Ba2Sr2Sb2S (space group I4/mmm) / r²SCAN+rVV10 / C11: 87.4 GPa / C12: 7.8 GPa / C13: 12.5 GPa / C33: 80.9 GPa / C44: 13.4 GPa / C66: 17.4 GPa
Gd2Ti2O7 (space group Fd-3m) / DFT-r2SCAN / modulus of elasticity in shear: 107 GPa / Young modulus: 273 GPa / Poisson's ratio σ: 0.27 / mass density: 6.58 g/cm3 / modulus of hydrostatic compression: 202 GPa / universal elastic anisotropy (A_U): 0.00 [experimental value: density 6660 kg/m³, bulk modulus 176 GPa (high-pressure X-ray diffraction)]